{"formula": "rock-salt NaCl", "sg": "Fm-3m", "xc": "vdW-DF-cx", "enthalpy of formation [eV atom⁻¹]": -1.97, "measured": "formation enthalpy -411.3 kJ/mol (cubic, 298 K)"}
{"formula": "tetragonal Cu2HgO4", "sg": "No. 141", "xc": "DFT-r2SCAN", "highest lattice vibrational frequency [cm-1]": 680, "highest zone-center longitudinal optical phonon frequency [cm-1]": 672, "DOS-weighted average phonon frequency ω_av [cm-1]": 343, "Θ_D from the first moment of the phonon DOS [K]": 659, "widest phononic band gap [cm-1]": 23, "E_ZPE [meV atom⁻¹]": 63.9}
{"formula": "monoclinic BaIrO3", "sg": "No. 15", "xc": "DFT-r2SCAN", "volume-normalised absorption cross-section of a small spherical particle in water over 400–700 nm [μm²/μm³]": 9.7, "volume-normalised absorption cross-section of a small spherical particle in water over 700–1350 nm [μm²/μm³]": 11}
{"formula": "monoclinic SrAl2Cl8", "sg": "No. 13", "xc": "r2SCAN+rVV10", "electron effective mass along c [m0]": 0.43, "effective mass of electrons along the crystallographic b axis [m0]": 0.48, "electron effective mass m* parallel to the reciprocal axis a* [m0]": 0.83}
{"formula": "TiMnIrZn", "sg": "F-43m", "xc": "DFT-r2SCAN", "Zn 3d electron count per atom (filled states)": 9.9, "occupied Zn 3d band center relative to the Fermi level [eV]": -7.58}
{"formula": "Nb3SiO6F6", "sg": "Im-3m", "xc": "DFT-r2SCAN", "cell volume per atom [Å^3/atom]": 14.2}
{"formula": "wurtz-stannite Cu2CdSiS4", "case": "under an applied pressure of 7.5 GPa", "xc": "DFT-r2SCAN", "unit-cell parameter a [Å]": 7.428, "cell parameter along the b axis [Å]": 6.237, "c [Å]": 6.107, "density [g/cm³]": 4.646, "average nearest-neighbor distance ⟨d_NN⟩ [Å]": 2.183, "shortest center-to-vertex distance in the Cd coordination polyhedron [Å]": 2.475, "measured": "Cu2CdSiS4 (Pmn21): a = 7.6, b = 6.48, c = 6.25 Å (diffraction, on the paper's own axes); Cu2CdSiS4 (orthorhombic, Pmn21) at ambient pressure: density 4.27 g/cm³ (X-ray density)"}
{"formula": "monoclinic BaGa2Ge2O8", "sg": "No. 14", "xc": "DFT-r2SCAN", "specific heat c_v at 298 K [kJ/(kg K)]": 0.435}
{"formula": "monoclinic Hf8ZrTi3N4", "sg": "No. 12", "xc": "DFT-r2SCAN", "cell volume per atom [Å^3/atom]": 16.5}
{"formula": "a-B0.7Ca0.3O1.35/4H-SiC heterojunction", "xc": "dielectric-dependent PBE0", "remark": "a learned potential made the glass", "computed E_g of the dielectric [eV]": 8.288}
{"formula": "AlSnO3", "sg": "P-31m", "case": "on the lattice of AlGeO3", "xc": "DFT-PBEsol", "min. optical phonon freq. at Γ (imag. as negative) [cm-1]": 60.66, "mean clamped-ion dielectric constant": 3.871, "directionally averaged long-wavelength refractive index": 1.968, "double refraction (n_e − n_o)": 0.031}
{"formula": "tetragonal CaHBr(001) on cubic GaAs(100), coincidence cell 2", "xc": "r2SCAN+rVV10 with HSE06 band edges", "valence band offset of CaHBr with respect to GaAs [eV]": -2.63, "conduction band offset of CaHBr with respect to GaAs [eV]": 1.22}